Sr2GaNbO6 in I4/m was studied in PET-OMAD-S (machine-learned potential), where its cell volume per atom equals 12.2 Å³/atom. Mg5Ag4Ga in P4/mmm was studied in r2SCAN, where its cell volume per atom equals 18.1 Å³/atom. ordered OsGe0.75Si0.25 in R3 was studied in r2SCAN, where its cell volume per atom equals 14.4 Å³/atom. Within r2SCAN, Hf2SnBi3 in P-4m2 is found to have a cell volume per atom of 25.8 Å³/atom. Cs2ZnHfS4 in C2/c was studied in r2SCAN+rVV10, where its cell volume per atom equals 30.1 Å³/atom. Within WC, BaCO3 (barium carbonate) in R3m is found to have a cell volume per atom of 14.7 Å³/atom. Measurements on BaCO3 (Pnma) find a volume of 15.23 Å³/atom (diffraction). Within PBEsol, HfFeIrGa in F-43m is found to have a cell volume per atom of 14.3 Å³/atom. PdPtNi2GeSi in P4mm was studied in r2SCAN+rVV10, where its cell volume per atom equals 12.9 Å³/atom. Within PBEsol, delafossite copper aluminum oxide in R-3m (-2% uniaxial deformation along [0001]) is found to have a cell volume per atom of 9.9 Å³/atom. Experimentally, unstrained CuAlO2 (R-3m) has a volume of 10.04 Å³/atom (diffraction). Hf4AuInC2 in P-6m2 was studied in r2SCAN, where its cell volume per atom equals 17.0 Å³/atom. Within r2SCAN, Sc2CoNi in Amm2 is found to have a cell volume per atom of 16.6 Å³/atom. LiTiAl6 in P4/mmm was studied in r2SCAN, where its cell volume per atom equals 15.7 Å³/atom. K4NaPa3Se8 in R-3m was studied in r2SCAN+rVV10, where its cell volume per atom equals 29.5 Å³/atom. TiVCu in P4/nmm was studied in r2SCAN, where its cell volume per atom equals 14.0 Å³/atom. Within r2SCAN+rVV10, Pb4I3Br5 in P3m1 is found to have a cell volume per atom of 37.7 Å³/atom. Tl2Sn2Si2O7 in P-3m1 was studied in r2SCAN, where its cell volume per atom equals 16.7 Å³/atom. Within r2SCAN, Rb2ZnH4 in Pnma is found to have a cell volume per atom of 18.4 Å³/atom. Within rev-vdW-DF2, HfMo3Se2Te6 in P3m1 is found to have a cell volume per atom of 25.1 Å³/atom. GaBiTe2 in R-3m was studied in AM05, where its cell volume per atom equals 29.8 Å³/atom. Within GFN1-xTB (tight binding), ordered Si0.5Ge0.5 in R3 is found to have a cell volume per atom of 21.3 Å³/atom. Within r2SCAN+U+rVV10, NiCl2·2H2O in C2/m is found to have a cell volume per atom of 11.5 Å³/atom. VMnCo2 in Fm-3m was studied in r2SCAN, where its cell volume per atom equals 11.9 Å³/atom. Within r2SCAN, K3ScOs2O9 in P-3m1 is found to have a cell volume per atom of 12.3 Å³/atom. ZnGa2Se4 (zinc gallium selenide) in C2 was studied in r2SCAN+rVV10, where its cell volume per atom equals 23.7 Å³/atom.